First-principles data

a hybrid's calculation of manganese's light (HSE06 ΔSCF on r2SCAN+U's structure, scaled to measurement) run on LiCd2GaS4 [I-42m] finished: luminescence energy of divalent manganese = 2.154 eV
a hybrid's calculation of manganese's light (HSE06 ΔSCF on r2SCAN+U's structure, scaled to measurement) run on CaMg(AsO₄)F [C2/c, no. 15] finished: luminescence energy of divalent manganese = 1.844 eV